PBEsol+DMFT predicts that the (11-20) surface of CoPtNi5 (space group R3m) (3.8 Å film) has an electronic specific heat coefficient of 269.43 mJ/(mol K²).
PBEsol+DMFT gives Ti2Rh2Co2ZnAl (space group #115) an electronic specific heat coefficient of 15.088 mJ/(mol K²).
PBEsol+DMFT predicts that MgCrFe2B4 (space group Pmmm) has an electronic specific heat coefficient of 34.544 mJ/(mol K²).
PBEsol+DMFT gives Ti2CoNi2Si4 (space group P-3m1) an electronic specific heat coefficient of 18.810 mJ/(mol K²).
PBEsol+DMFT predicts that Cr4Al11 (space group #2) (at 4 GPa) has an electronic specific heat coefficient of 35.02 mJ/(mol K²).
PBEsol+DMFT gives V3N (space group #182) an electronic specific heat coefficient of 17.008 mJ/(mol K²).
PBEsol+DMFT predicts that TiPt5P (space group P4/mmm) (on the lattice of ScPt5P) has an electronic specific heat coefficient of 11.326 mJ/(mol K²).
PBEsol+DMFT gives FeB-type titanium monosilicide (TiSi) an electronic specific heat coefficient of 1.334 mJ/(mol K²).
PBEsol+DMFT predicts that SrLaTi2O6 (space group P4/mmm) has an electronic specific heat coefficient of 10.23 mJ/(mol K²).
PBEsol+DMFT gives TaCrIrNi (space group Pmmm) an electronic specific heat coefficient of 12.912 mJ/(mol K²).
PBEsol+DMFT gives YFe4Si2 (space group #136) an electronic specific heat coefficient of 57.246 mJ/(mol K²).
PBEsol+DMFT predicts that MnAl12 (space group Im-3) (-0.75% uniaxial strain along [111]) has an electronic specific heat coefficient of 7.51 mJ/(mol K²).
PBEsol+DMFT gives Ti3S3Se2Te (space group #156) an electronic specific heat coefficient of 10.584 mJ/(mol K²).
PBEsol+DMFT predicts that Ti2GaGe3 (space group #38) (+1.6% biaxial strain in the (001) plane) has an electronic specific heat coefficient of 5.262 mJ/(mol K²).
PBEsol+DMFT gives Co4Rh5Zn (space group #123) an electronic specific heat coefficient of 146.8 mJ/(mol K²).
PBEsol+DMFT gives CoAl12 (space group #204) an electronic specific heat coefficient of 14.43 mJ/(mol K²).
PBEsol+DMFT predicts that TiPdGe (space group Pnma) has an electronic specific heat coefficient of 0.732 mJ/(mol K²).
PBEsol+DMFT predicts that the (100) face of LaCo2SiP (space group #107) (5.9 Å film) has an electronic specific heat coefficient of 12.450 mJ/(mol K²).
PBEsol+DMFT gives Pd3Au (space group #139) (-2.25% biaxial strain in the (100) plane, other dimensions held) an electronic specific heat coefficient of 15.400 mJ/(mol K²).
PBEsol+DMFT gives Zr4WMn5 (space group #123) an electronic specific heat coefficient of 31.25 mJ/(mol K²).
PBEsol+DMFT gives LuNiGa5 (space group #123) an electronic specific heat coefficient of 5.782 mJ/(mol K²).
PBEsol+DMFT predicts that Sc4Ni3In (space group R-3m) (on the lattice of Sc4Pd3In) has an electronic specific heat coefficient of 14.128 mJ/(mol K²).
PBEsol+DMFT gives Cr6N (space group #162) an electronic specific heat coefficient of 26.068 mJ/(mol K²).
PBEsol+DMFT gives Ti4N (space group Pm-3m) an electronic specific heat coefficient of 14.255 mJ/(mol K²).
PBEsol+DMFT predicts that 1T-niobium(IV) sulfide (NbS2) (-1% uniaxial strain along [0001]) has an electronic specific heat coefficient of 5.214 mJ/(mol K²). When NbS2 (P63/mmc) is measured, the Sommerfeld coefficient is 18.39 mJ/(mol K²) (below 10 K, from the heat capacity, on a polycrystal).
PBEsol+DMFT predicts that the (11-20) surface of Ru2CoNi2Al3 (space group R3m) (4.1 Å film) has an electronic specific heat coefficient of 60.192 mJ/(mol K²).
PBEsol+DMFT gives WTiSiGe3 (space group C2) an electronic specific heat coefficient of 5.346 mJ/(mol K²).
PBEsol+DMFT gives La2Pd2Au3 (space group #12) (+0.75% biaxial strain in the (010) plane) an electronic specific heat coefficient of 6.538 mJ/(mol K²).
PBEsol+DMFT gives CaRh2Ge2 (space group #139) an electronic specific heat coefficient of 3.800 mJ/(mol K²).
PBEsol+DMFT gives Ta3FeNi (space group #67) (2 + 2 superlattice) an electronic specific heat coefficient of 34.485 mJ/(mol K²).
PBEsol+DMFT gives MgTaCoAu (space group #99) (on the lattice of MgTaPtAu) an electronic specific heat coefficient of 8.236 mJ/(mol K²).
PBEsol+DMFT gives HfW2RuO8 (space group Cmm2) an electronic specific heat coefficient of 14.24 mJ/(mol K²).